Calculated properties

| Compound | Symmetry | Functional | Theoretical smallest direct gap [eV] | experiment |
|---|---|---|---|---|
| monoclinic Ga2S3 | Cc, No. 9 | HSE06 | 2.95 | band gap = 3.05 eV (monoclinic, single crystal, 300 K, thermoreflectance) |